Simulation summary

Calculations on Li2Mg4Hf9N14 in R-3m with r2SCAN+rVV10 yield an E_f of -1.75 eV per atom.
Calculations on B1 strontium monoselenide (under uniaxial strain of +1.5% in the [001] direction) with GW (G0W0@PBEsol) yield a calculated smallest direct gap of 4.066 eV. In experiments on unstrained SrSe (NaCl structure, Fm-3m), the smallest direct gap is 4.47 eV (2 K, at X).
Calculations on ordered KGa0.5Al0.5Si in P-6m2, No. 187 with hybrid DFT (HSE06) yield a calculated band-gap energy of 0.80 eV.
Calculations on Ta2MoN3 in P-6, No. 174 with DFT (PBEsol) yield a frequency of the lowest Γ-point optical mode (negative values denote imaginary frequencies) of 142.1 cm⁻¹, a phonon-limited in-plane resistivity ρab at 300 K of 38.32 μΩ cm, a phonon-induced electrical resistivity in the c direction at 300 K of 47.18 μΩ cm, an electron-phonon interaction constant lambda of 0.682 and an electronic mean free path ℓ at 300 K of 3.697 nm.
Calculations on CsRbBr6 in P21/m with DFT (r2SCAN) yield an E_f of -1.08 eV per atom.
Calculations on cadmium iron oxide spinel ferrite with r2SCAN+rVV10 yield a magnetization M of 0.00 μB per atom.
With DFT (r2SCAN), we obtain for ordered Nb6Sn0.5Ge0.5Sb in Fm-3, No. 202 an E_f of -0.32 eV per atom.
Calculations on Ta2Co3Si in P63/mmc with r2SCAN+rVV10 yield a Ta EFG Vzz of -3.24 10²¹ V/m², a field-gradient asymmetry (Vxx − Vyy)/Vzz at the Ta nucleus of 0.00, a highest ¹⁸¹Ta NQR frequency of 53.26 MHz and a ¹⁸¹Ta quadrupole coupling constant of 248.55 MHz.
Calculations on ordered Sc0.5Al0.5YN2 in Cmmm, No. 65 with DFT-LDA (remark: doubtful: the gap is so narrow that the bands may be inverted) yield a directionally averaged hole effective mass (harmonic mean) of 0.258 mₑ.
With PET-MAD-S 1.6 (machine-learned potential), we obtain for stishovite (silicon(IV) oxide) in P42/mnm, No. 136 (under uniaxial strain of -2% in the [110] direction) a strain energy of 5.793 meV/atom and a tension-positive uniaxial stress of -12.33 GPa.
With hybrid DFT (HSE06), we obtain for ordered Sr0.5Ca0.5P2O6 in C2, No. 5 an E_f of -2.61 eV per atom.
With DFT (r2SCAN), we obtain for alpha-copper(I) gallium oxide a CBM effective mass of 0.50 mₑ.
With optB88-vdW, we obtain for NbSiC2 in P3m1, No. 156 an atomic volume of 12.5 Å³/atom.
Calculations on wurtzite zinc monoxide (P = 5 GPa) with DFT (PBEsol) yield a frequency of the lowest Γ-point optical mode (negative values denote imaginary frequencies) of 87.37 cm⁻¹, a mean κ_lat (T = 300 K) of 44.44 W/m-K, a κ_lat ⊥ c at 300 K of 41.06 W/m-K, a κL,c(300 K) of 51.18 W/m-K and a κl,avg (300 K, no isotope scattering) of 50.03 W/m-K. Experimentally, ZnO (P63mc) at ambient pressure has a thermal conductivity of 42 W/(m K) (in the basal plane, 295 K, time-domain thermoreflectance) and a thermal conductivity of 55 W/(m K) (along c, 295 K, time-domain thermoreflectance). Experimentally, ZnO (wurtzite, P63mc) at ambient pressure has a thermal conductivity of 0.54 W/(cm K), or 54 W/(m K) (300 K).
With DFT (r2SCAN), we obtain for CaCu5 in P6/mmm, No. 191 an atomic volume of 14.8 Å³/atom.
Calculations on KInSn2S6 in C2/m with hybrid DFT (HSE06) yield a calculated Eg (direct) of 2.58 eV.